{"compound": "monoclinic O6 P2 Rb2 Sr1", "space_group": "C2/m", "method": "r2SCAN", "constant-volume heat capacity at 50 K [J/(mol K)]": 65, "constant-volume heat capacity at 100 K [J/(mol K)]": 121, "constant-volume heat capacity at 200 K [J/(mol K)]": 175, "constant-volume heat capacity at 298 K [J/(mol K)]": 204, "constant-volume heat capacity at 600 K [J/(mol K)]": 246, "constant-volume heat capacity at 1000 K [J/(mol K)]": 263}
{"compound": "cubic Ga4 Nb1 Zr1", "space_group": "F-43m", "method": "PBEsol+DMFT", "electronic heat capacity coefficient [mJ/(mol K²)]": 3.882}
{"compound": "Co3NiAu2Cu2N2", "space_group": "Fmmm", "method": "PBEsol+DMFT", "electronic heat capacity coefficient [mJ/(mol K²)]": 172.7}
{"compound": "rhombohedral Cr3 Ga2 V3", "space_group": "R32", "method": "r2SCAN", "ΔE_hull [meV atom⁻¹]": 42, "cohesive energy E_c [eV per atom]": 3.91, "total DOS at the Fermi energy [per eV per atom]": 0.45, "γ_band [mJ/(mol K²)]": 8.48, "crystal density [g/cm³]": 6.68}
{"compound": "C15b HfNi5", "method": "r2SCAN", "S_vib at 50 K [J/(mol K)]": 14.4, "S_vib at 100 K [J/(mol K)]": 57.0, "S_vib at 200 K [J/(mol K)]": 132.6, "S_vib at 298 K [J/(mol K)]": 186.0, "S_vib at 600 K [J/(mol K)]": 286.2, "S_vib at 1000 K [J/(mol K)]": 361.8}
{"compound": "tetragonal Ga3 Nb1 Ti4", "space_group": "I4/mcm", "method": "PBEsol+DMFT", "electronic heat capacity coefficient [mJ/(mol K²)]": 35.928}
{"compound": "Ti2SnMoS8", "space_group": "Pmm2", "method": "PBEsol+DMFT", "electronic heat capacity coefficient [mJ/(mol K²)]": 5.69}
{"compound": "tetragonal Au1 Ni2 Pd9", "space_group": "P4/mmm", "method": "PBEsol+DMFT", "electronic heat capacity coefficient [mJ/(mol K²)]": 47.80}
{"compound": "cubic Cu1 In1 Pt1 Zr1", "space_group": "F-43m", "method": "r2SCAN", "ΔE_hull [meV atom⁻¹]": 35, "cohesive energy E_c [eV per atom]": 5.08, "total DOS at the Fermi energy [per eV per atom]": 0.34, "γ_band [mJ/(mol K²)]": 3.24, "crystal density [g/cm³]": 11.19, "energy of formation including the spin-orbit interaction [eV per atom]": -0.656}
{"compound": "monoclinic Ca2 Cu7 Zn3", "space_group": "P2/m", "method": "r2SCAN", "ΔE_hull [meV atom⁻¹]": 0.0, "cohesive energy E_c [eV per atom]": 3.17, "total DOS at the Fermi energy [per eV per atom]": 0.44, "γ_band [mJ/(mol K²)]": 12.5, "crystal density [g/cm³]": 6.49}
{"compound": "hexagonal In1 Pd1 Pu1", "space_group": "P63/mmc", "method": "r2SCAN", "ΔE_hull [meV atom⁻¹]": 38, "cohesive energy E_c [eV per atom]": 3.90, "total DOS at the Fermi energy [per eV per atom]": 0.82, "γ_band [mJ/(mol K²)]": 5.82, "crystal density [g/cm³]": 12.21, "energy of formation including the spin-orbit interaction [eV per atom]": -0.639}
{"compound": "tetragonal La1 Ni2 P2", "space_group": "I4/mmm", "system": "double counting: fixed, kelvin: 600", "method": "PBEsol+DMFT at 600 K with a fixed double counting, paramagnetic", "DMFT spectral gap in the paramagnetic state [eV]": 0.0, "DMFT quasiparticle mass enhancement m*/m_b": 1.20, "Sommerfeld coefficient γ per formula unit from DMFT [mJ/(mol K²)]": 4.8, "largest long-time local moment (z component, paramagnetic DMFT) [μB]": 0.00, "maximum DMFT instantaneous local moment √⟨m_z²⟩ [μB]": 0.98, "measured": "La1 Ni2 P2 (I4/mmm): band gap = 0 eV (a metal, no gap), Sommerfeld coefficient = 7.4 mJ/(mol K²) (at low temperatures, from the heat capacity, on a polycrystal)"}
{"compound": "monoclinic Co1 Rh2 Se4", "space_group": "C2/m", "system": "sheared by +1.8% between the [001] and [010] axes", "method": "PBEsol+DMFT", "electronic heat capacity coefficient [mJ/(mol K²)]": 15.659}
{"compound": "tetragonal ordered Mg2.5Zn0.5In", "space_group": "I4/mmm", "method": "r2SCAN", "ΔE_hull [meV atom⁻¹]": 70, "cohesive energy E_c [eV per atom]": 1.91, "total DOS at the Fermi energy [per eV per atom]": 0.33, "γ_band [mJ/(mol K²)]": 3.12, "crystal density [g/cm³]": 4.04}
{"compound": "monoclinic ordered YTa0.5Nb0.5O4", "space_group": "C2", "method": "r2SCAN", "average linear CTE at 300 K [ppm/K]": 7.723, "mean Gruneisen parameter ⟨γ⟩ (300 K)": 1.423, "heat capacity at 300 K under constant pressure [J/(mol K)]": 114.42, "entropy at 298.15 K [J/(mol K)]": 112.02}
{"compound": "tetragonal Ba1 H4 Pd2", "space_group": "I41/a", "method": "r2SCAN", "ΔE_hull [meV atom⁻¹]": 38, "cohesive energy E_c [eV per atom]": 3.19, "total DOS at the Fermi energy [per eV per atom]": 0.21, "γ_band [mJ/(mol K²)]": 3.43, "crystal density [g/cm³]": 6.69}
{"compound": "tetragonal Ni2 O8 Sr1 V2", "space_group": "I41cd", "method": "r²SCAN+U", "constant-volume heat capacity at 50 K [J/(mol K)]": 36, "constant-volume heat capacity at 100 K [J/(mol K)]": 105, "constant-volume heat capacity at 200 K [J/(mol K)]": 196, "constant-volume heat capacity at 298 K [J/(mol K)]": 243, "constant-volume heat capacity at 600 K [J/(mol K)]": 296, "constant-volume heat capacity at 1000 K [J/(mol K)]": 313}
{"compound": "trigonal C6 Mg1 N6 Na4 S6", "space_group": "P-31c", "method": "r2SCAN", "S_vib at 50 K [J/(mol K)]": 78, "S_vib at 100 K [J/(mol K)]": 221, "S_vib at 200 K [J/(mol K)]": 448, "S_vib at 298 K [J/(mol K)]": 612, "S_vib at 600 K [J/(mol K)]": 941, "S_vib at 1000 K [J/(mol K)]": 1208}
{"compound": "tetragonal Au1 Pd2 Ti1", "space_group": "P4/mmm", "method": "r2SCAN", "ΔE_hull [meV atom⁻¹]": 59, "cohesive energy E_c [eV per atom]": 4.59, "total DOS at the Fermi energy [per eV per atom]": 0.52, "γ_band [mJ/(mol K²)]": 4.92, "crystal density [g/cm³]": 12.03, "energy of formation including the spin-orbit interaction [eV per atom]": -0.519}
{"compound": "monoclinic Pt1 Sb1 Si1", "space_group": "P21/c", "method": "r2SCAN", "S_vib at 50 K [J/(mol K)]": 8.1, "S_vib at 100 K [J/(mol K)]": 29.1, "S_vib at 200 K [J/(mol K)]": 65.7, "S_vib at 298 K [J/(mol K)]": 91.8, "S_vib at 600 K [J/(mol K)]": 141.6, "S_vib at 1000 K [J/(mol K)]": 179.1}
{"compound": "La6Ge2Sb3Te", "space_group": "C2/m", "method": "r²SCAN+rVV10", "ΔE_hull [meV atom⁻¹]": 61, "cohesive energy E_c [eV per atom]": 5.06, "total DOS at the Fermi energy [per eV per atom]": 0.52, "γ_band [mJ/(mol K²)]": 14.6, "crystal density [g/cm³]": 6.13, "energy of formation including the spin-orbit interaction [eV per atom]": -1.364}
{"compound": "CaAu8Bi3", "space_group": "R3m", "method": "r2SCAN", "ΔE_hull [meV atom⁻¹]": 28, "cohesive energy E_c [eV per atom]": 3.23, "total DOS at the Fermi energy [per eV per atom]": 0.25, "γ_band [mJ/(mol K²)]": 7.0, "crystal density [g/cm³]": 14.44, "energy of formation including the spin-orbit interaction [eV per atom]": -0.180}
{"compound": "tetragonal Ni1 Pt9 Zr2", "space_group": "P4/mmm", "method": "r2SCAN", "ΔE_hull [meV atom⁻¹]": 11, "cohesive energy E_c [eV per atom]": 6.37, "total DOS at the Fermi energy [per eV per atom]": 0.64, "γ_band [mJ/(mol K²)]": 18.2, "crystal density [g/cm³]": 17.62, "energy of formation including the spin-orbit interaction [eV per atom]": -0.745}
{"compound": "Sr7Sn3O2", "space_group": "Cmmm", "method": "r2SCAN", "ΔE_hull [meV atom⁻¹]": 99, "cohesive energy E_c [eV per atom]": 3.78, "total DOS at the Fermi energy [per eV per atom]": 0.35, "γ_band [mJ/(mol K²)]": 10.0, "crystal density [g/cm³]": 4.88, "energy of formation including the spin-orbit interaction [eV per atom]": -1.450}